DFT (r2SCAN) predicts that Sr$_2$Au$_4$GaSn$_3$ (space group P$\bar{4}$m2, No. 115) has a D(E$_F$) of 0.39 per eV per atom.
r2SCAN with HSE06 band edges gives Mg on Nd's site in NdBi2O4Br (space group P4/mmm) (remark: further charges may be stable; 4f levels left out) a transition level ε(2+/+) measured from the VBM of 0.50 eV, a transition level ε(2+/+) measured down from the CBM of 1.64 eV, a transition level ε(+/-) measured from the VBM of 0.60 eV and a transition level ε(+/-) measured down from the CBM of 1.54 eV.
hybrid DFT (HSE06) predicts that WRhAl (space group P3$_1$12, No. 151) has a formation enthalpy of -0.31 eV atom⁻¹.
r2SCAN+U gives KTl2UI6 (space group R3) a m$_e$* (DOS) of 3.2 mₑ, an effective density of states in the conduction band at room temperature of 1.4e+20 cm⁻³, an energy difference from the first conduction band to the next with the same spin of 0.00 eV, a separation between E$_c$↑ and E$_c$↓ of 0.39 eV, a DOS effective mass m*$_{DOS}$ (holes) of 10 mₑ and a N$_V$ (300 K) of 8.1e+20 cm⁻³.
DFT (r2SCAN) gives NiPt (space group R-3m) a largest site-resolved magnetic moment of 1.02 μB, a magnetization of 0.50 T, a magnitude of the spin polarization at the Fermi level of 41 % and a FM stabilisation energy against the most favourable competing order of 115 meV per magnetic atom. Experiment gives Ni0.5Pt0.5 (alloy, Fm-3m) an ordered moment of 0.28 μB (for Ni, magnetic diffuse neutron scattering). Experiment gives NiPt (disordered, Fm-3m) a saturation moment per atom of 0.25 μB (disordered, vibrating sample magnetometer).
hybrid DFT (HSE06) predicts that rutile zinc fluoride (space group P4$_2$/mnm, No. 136) (remark: without LO-TO splitting) has a highest optical phonon frequency at Γ of 511 cm⁻¹. As measured, it has a highest zone-centre phonon of 522 cm⁻¹ (rutile, single crystal, B2g mode).
DFT (r2SCAN) gives AcMg$_2$TaN$_4$ (space group Pmn2$_1$, No. 31) an electron m* (∥ a) of 0.38 mₑ, an electron effective mass along the b axis of 0.53 mₑ and an electron effective mass m$_e$* along the c direction of 0.57 mₑ.
DFT (r2SCAN) gives MgCd$_2$Se$_2$S (space group Cmc2$_1$, No. 36) an incompressibility of 54 GPa.